Formula & Symmetry & Case & Functional & Remark & Result & measured \\
\hline
InAu$_{2}$Ca$_{3}$ & P4/mmm & - & r²SCAN & - & real part of the relative permittivity at 633 nm -6.8; ε$_{2}$ at 633 nm 5.0 & - \\
AgKSe & P6$_{3}$/mmc & - & r2SCAN+rVV10 & - & m$_{e}$* in the ab plane 0.079 mₑ; electron mass parallel to the c-axis 0.41 mₑ & - \\
HgYKS$_{3}$ & Cmcm & - & HSE & - & calculated energy gap 2.9 eV & - \\
SnInAuPd$_{2}$ & P3m1 & - & r2SCAN-L & - & density of states within about 0.2 eV of the Fermi energy 0.430 states/eV per atom & - \\
NaUCl4 & C2/m & - & r2SCAN+rVV10 & - & ΔH$_{f}$ -2.2 eV/atom & - \\
BaMg2Sb2 & I4/mmm & - & HSE & - & calculated minimum direct band gap 1.20 eV; calculated E$_{g}$^SOC 0.81 eV; calculated direct gap E$_{g}$,dir with spin-orbit coupling included 1.08 eV & - \\
PtMgPr & P$\bar{6}$2m & - & r²SCAN & - & ε″ (interband, 0.5 eV) 76; ε″ (interband, 0.75 eV) 53; ε″ (interband, 1 eV) 38; ε″ (interband, 1.25 eV) 27; ε″ (interband, 1.5 eV) 17; ε″ (interband, 2 eV) 20 & - \\
P21/m NbSe3(001) on Pm-3m BaSnO3(110) & - & - & r2SCAN+rVV10 with HSE06 band edges & this method failed a lab check: a barrier's change between two metals on one substrate & Φ$_{Bn}$ -0.242 eV; Φ$_{Bp}$ 2.83 eV & - \\
NiPSe$_{3}$ & R$\bar{3}$ & - & r²SCAN & - & AFM–PM transition temperature T$_{N}$ 118 K; magnetic transition temperature (MFA) 218 K; paramagnetic Curie temperature θ$_{p}$ -155 K; largest spin-wave velocity 45 km s⁻¹ & NiPSe3 (C2/m): Néel temperature 206 K \\
MoTaTi$_{2}$ & Immm & - & r²SCAN & - & titanium electric field gradient (V$_{zz}$) -2.69 ×10²¹ V/m²; Ti quadrupolar asymmetry parameter η$_{Q}$ 0.77; Ti quadrupolar coupling magnitude 16.1 MHz; frequency of the uppermost Ti NQR line 3.23 MHz; tantalum electric field gradient (V$_{zz}$) -12.0 ×10²¹ V/m²; Ta quadrupolar asymmetry parameter η$_{Q}$ 0.01 & - \\
Li$_{2}$MnVP$_{2}$O$_{10}$H$_{2}$ & P$\bar{1}$ & - & r2SCAN+U & - & average spin moment m$_{s}$ per Mn site including the moments it induces 4 μ_B; average spin moment m$_{s}$ per V site including the moments it induces 2 μ_B & - \\
Fm-3m SrS(100) on F-43m GaSb(110), fit 2 & - & - & r2SCAN+rVV10 with HSE06 band edges & - & valence band lineup (SrS measured from GaSb) -2.06 eV; conduction band lineup (SrS measured from GaSb) 0.741 eV & - \\
FeCo4Ga3 & P4/mmm & Fe and Ga on each other's sites, charge: 0 & r²SCAN & - & energy cost of swapping two nearby atoms 0.39 eV & - \\
alpha-PbO2-type GeO$_{2}$ & - & - & HSE & - & volume 9 A^3/atom & GeO2 (P42/mnm): volume 9.21 Å³/atom (diffraction) \\
GaPdCa & P2$_{1}$/c & - & AM05 & doubtful: it includes the strain energy of another functional's geometry & ΔH$_{f}$ -0.7 eV/atom & - \\
tetragonal ZnCN$_{2}$(110) with an orthorhombic TiGe$_{2}$(111) overlayer & - & - & r2SCAN+rVV10 with HSE06 band edges & this method failed a lab check: a barrier's change between two metals on one substrate & Φ$_{Bn}$ 2.63 eV; Φ$_{Bp}$ 2.29 eV & - \\
ZnO2 & Pa-3 & electrons & r2SCAN + spin-orbit coupling & - & peak thermoelectric power factor per relaxation time at 300 K 46 ×10¹⁰ W/(m K² s); peak thermoelectric power factor per relaxation time at 600 K 67 ×10¹⁰ W/(m K² s); peak thermoelectric power factor per relaxation time at 900 K 80 ×10¹⁰ W/(m K² s) & - \\
LaPtGe2Al & I4mm & - & OFR2 & - & volume 20 A^3/atom & - \\
RbY21Ni14Si14Cl14 & P-3 & - & r2SCAN+rVV10 & - & density 4.07 g/cm³; decomposition energy (negative if stable) -40 meV per atom; cohesive energy E$_{c}$ 5.27 eV/atom; electronic DOS g(E$_{F}$) 0.40 per eV per atom & - \\
YRhGa & Pnma & - & r²SCAN & - & average QTAIM atomic volume of Y 15.1 Å³; average QTAIM atomic volume of Rh 24.1 Å³; average QTAIM atomic volume of Ga 17.2 Å³ & - \\
GaSr$_{4}$As$_{4}$ & P4$_{2}$/nmc & - & r2SCAN+rVV10 & - & real part of the relative permittivity at 633 nm 7.6; ε$_{2}$ at 633 nm 2.7 & - \\
TiNpAcO$_{6}$ & P312 & - & r2SCAN+U & - & formation energy relative to the convex hull 69 meV per atom; density 7.34 g/cm³ & - \\
WThN$_{3}$ & Pm$\bar{3}$m & - & r²SCAN & - & ΔH$_{f}$ -1.2 eV/atom & - \\
CdHgO$_{2}$(01$\bar{1}$2) surface & R$\bar{3}$m & outermost layer O, subsurface HgCd, from the bulk band edges & HSE & - & surface ionisation energy 6.3 eV & - \\
AuLaSi$_{2}$ & Cmcm & - & r²SCAN & - & width of the hyperbolic frequency range 0.00 eV; absorptive part ε$_{2}$ of the interband dielectric function averaged from 800 to 2500 nm 39 & - \\
film of HfO$_{2}$(011) (Pbca) on monoclinic Lu$_{2}$WO$_{6}$(100) & - & - & r2SCAN+rVV10 with HSE06 band edges & - & valence band lineup (HfO$_{2}$ measured from Lu$_{2}$WO$_{6}$) 0.47 eV; conduction band lineup (HfO$_{2}$ measured from Lu$_{2}$WO$_{6}$) 1.73 eV & - \\
MAX-phase V$_{2}$GeC & - & - & MS2 & - & stiffness matrix element C33 306 GPa; stiffness matrix element C44 174 GPa; stiffness matrix element C66 89.7 GPa & - \\
InNi$_{4}$Si & Pmc2$_{1}$ & - & r²SCAN & - & real part of the relative permittivity at 633 nm -5.1; ε$_{2}$ at 633 nm 17 & - \\
SnCo$_{2}$Ti$_{2}$Te(102) surface & I$\bar{4}$2d & non-spin-polarized & r²SCAN & - & E$_{surf}$ 1.9 J m-2 & - \\
MnPtGe & P63/mmc & - & GGA-PBEsol & - & density 12.35 g/cm³; average nearest-neighbor distance 2.559 Å; a 4.280 Å; unit cell dimension c 5.467 Å; mean Pt-site bond distance (CN = 11) 2.711 Å & - \\
AlGaSb$_{2}$ & P$\bar{4}$m2 & gallium-site gadolinium, under the most favorable growth conditions for the defect & r2SCAN+rVV10 with HSE06 band edges & - & defect formation enthalpy with the Fermi energy at midgap 2.23 eV & - \\
Sn$_{2}$SbSe$_{6}$ & C2/m & - & r2SCAN+rVV10 & - & unscreened Drude ħω_p 2.09 eV; minimum unscreened ħω_p over polarizations 1.06 eV; lowest plasmon energy 0.76 eV; interband absorption edge 0.92 eV; spectral width of the transmission window above the plasmon 0.16 eV; solar absorptance at zero transmittance 69 % & - \\